{"compound": "Sr2V2O7", "space_group": "P-1", "system": "T/K = 300", "method": "DFT (r2SCAN)", "lattice thermal conductivity (a) [W/(m K)]": 2.1, "lattice thermal conductivity (b) [W/(m K)]": 1.6, "lattice thermal conductivity (c) [W/(m K)]": 1.6}
{"compound": "scheelite GdVO4", "method": "r²SCAN shifted to the HSE06 gap", "refractive index at long wavelengths": 2.18, "electronic permittivity": 4.76, "refractive index at 589 nm": 2.25, "birefringence at long wavelengths": 0.101, "birefringence at 589 nm": 0.113, "Abbe number": 25}
{"compound": "Sr2Cu3Sn5", "space_group": "Ibam", "method": "DFT (r2SCAN)", "states at the Fermi level [per eV per atom]": 0.36}
{"compound": "Sc4AsP2Te", "space_group": "Cmmm", "method": "DFT-PBEsol", "lowest optical phonon at the zone centre (negative if imaginary) [cm⁻¹]": 106.0}
{"compound": "K2(AsF6)F2", "space_group": "C2/m", "method": "DFT (r2SCAN)", "energy above hull [meV/atom]": 36, "cohesive energy [eV/atom]": 3.50, "density [g/cm³]": 2.71}
{"compound": "C18H12IN3O3", "space_group": "P-1", "method": "HSE06+D3", "calculated band gap [eV]": 3.02}
{"compound": "VO2", "space_group": "Pbca", "system": "(010) surface, ending in O over V", "method": "DFT (r2SCAN)", "outer atoms move out from slab middle (O) [Å]": 0.01}
{"compound": "B19 TiAu", "space_group": "Pmma", "system": "+0.5% isotropic strain within the (001) plane", "method": "PET-OMat-S (machine-learned potential)", "lowest optical phonon at the zone centre (negative if imaginary) [cm⁻¹]": 68.14}
{"compound": "UPu4O10", "space_group": "I4/m", "method": "DFT (r2SCAN)", "energy above hull [meV/atom]": 5, "cohesive energy [eV/atom]": 6.74, "density [g/cm³]": 11.55, "formation energy with spin-orbit coupling [eV/atom]": -3.648}
{"compound": "MnFeF6", "space_group": "C2/c", "system": "double counting: following, kelvin: 1200", "method": "PBEsol+DMFT at 1200 K, paramagnetic", "paramagnet's gap by DMFT [eV]": 2.4, "paramagnet's largest lasting local moment along one axis by DMFT [μB]": 4.80, "largest instantaneous local moment along one axis by DMFT [μB]": 4.83}
{"compound": "Y10RuAl3", "space_group": "P63/mmc", "method": "DFT (r2SCAN)", "states at the Fermi level per eV per atom of its element (Y 4d)": 0.80, "states at the Fermi level per eV per atom of its element (Ru 4d)": 0.17, "states at the Fermi level per eV per atom of its element (Al 3p)": 0.36}
{"compound": "CsRbP2F8", "space_group": "C2", "method": "SevenNet-l3i5+D3(BJ) (machine-learned potential)", "bulk modulus [GPa]": 16}
{"compound": "LiLuS2", "space_group": "R-3m", "method": "DD-r²SCANH", "calculated smallest direct gap [eV]": 4.794}
{"compound": "LaZnAl11O19", "space_group": "P63mc", "method": "DFT (r2SCAN)", "mean phonon frequency (La) [cm-1]": 116, "mean phonon frequency (Zn) [cm-1]": 216, "mean phonon frequency (Al) [cm-1]": 443, "mean phonon frequency (O) [cm-1]": 524}
{"compound": "Re2FeSn3", "space_group": "Cmmm", "system": "cell parameters taken from Mn2FeSn3", "method": "HSE12s", "density of states within about 0.2 eV of the Fermi level [states/eV per atom]": 0.414, "spin polarisation near the Fermi level [%]": 8.61, "largest spin moment on one atom [μB]": 3.476}
{"compound": "IrPTe", "space_group": "P213", "system": "electrons in the conduction band", "method": "HSE06+SOC", "Seebeck coefficient at 300 K (doping 1e+18 per cm³) [μV/K]": -437, "Seebeck coefficient at 300 K (doping 1e+19 per cm³) [μV/K]": -244, "Seebeck coefficient at 300 K (doping 1e+20 per cm³) [μV/K]": -88, "Seebeck coefficient at 300 K (doping 1e+21 per cm³) [μV/K]": -29}
{"compound": "ZrRh2Pt", "space_group": "P4/mmm", "method": "DFT (r2SCAN)", "absorption of a small sphere in water (400 to 700 nm) [μm²/μm³]": 8.2, "absorption of a small sphere in water (700 to 1350 nm) [μm²/μm³]": 4.7}
{"compound": "Ni2CuSi4", "space_group": "R-3m", "method": "DFT (r2SCAN)", "reflectance (450 nm) [%]": 48, "reflectance (550 nm) [%]": 50, "reflectance (633 nm) [%]": 47, "reflectance (650 nm) [%]": 48}
{"compound": "Sr2PdPuO6", "space_group": "R-3", "method": "r²SCAN+U", "calculated band gap [eV]": 1.08}
{"compound": "Zn2Sc6O", "space_group": "Fm-3m", "system": "cell parameters taken from Mg2Sc6O", "method": "hybrid DFT (HSE06)", "lowest optical phonon at the zone centre (negative if imaginary) [cm⁻¹]": -60.26}
{"compound": "LaZr", "space_group": "Pm-3m", "method": "hybrid DFT (HSE06)", "remark": "doubtful", "density of states within about 0.2 eV of the Fermi level [states/eV per atom]": 1.010, "mean Fermi velocity [10⁵ m/s]": 3.668}
{"compound": "Ni3In", "space_group": "P63/mmc", "expt.": "band gap 0 eV (a metal, no gap)", "method": "hybrid DFT (HSE06)", "calculated band gap [eV]": 0.00}
{"compound": "IrPd2Sb6", "space_group": "P-31m", "method": "DFT (r2SCAN)", "mean interband ε2 from 800 to 2500 nm": 30}
{"compound": "Eu2Pd2In", "space_group": "C2/c", "method": "DFT (r2SCAN)", "volume [Å³ per atom]": 24.1}